the magnesium boron nitride (110) surface in P4/mmm, No. 123 (4.4 Å thick) was studied in HISS, where its calculated smallest direct gap equals 2.844 eV.
A sheet of LaFI2 (two layers, turned 180°, I over F) was studied in rev-vdW-DF2, where its calculated smallest direct gap equals 2.578 eV.
silver indium telluride in I-42d, No. 122 ([110] axis strained uniaxially by +2.25%) was studied in DD-RSH-CAM, where its calculated smallest direct gap equals 1.064 eV. As measured, unstrained AgInTe2 (I-42d) has a smallest direct gap of 1.12 eV (300 K, absorption).
Within LDA, ordered Sn<sub>0.2</sub>Si<sub>0.8</sub> in C2/m, No. 12 (cell parameters taken from GeSi<sub>4</sub>) (remark: doubtful: the gap is so narrow that the bands may be crossed or inverted) is found to have a calculated smallest direct gap of 0.325 eV.
w-BN in P63mc (+1% biaxial strain in the (11-20) plane) was studied in r2SCAN, where its calculated smallest direct gap equals 8.821 eV. In experiments on BN (hexagonal (layered), P63/mmc), the smallest direct gap is 6.42 eV (film, 300 K, photocurrent excitation spectroscopy).
rhombohedral Bi2Te3 in R-3m was studied in HSE06+D3, where its calculated smallest direct gap equals 0.862 eV. In the lab, it shows a smallest direct gap of 0.18 eV.
Within HISS, ordered In<sub>0.2</sub>Al<sub>0.8</sub>P in I-4, No. 82 is found to have a calculated smallest direct gap of 3.131 eV.
Within optB88-vdW, Ba2AlSiP in P21/m is found to have a calculated smallest direct gap of 0.428 eV.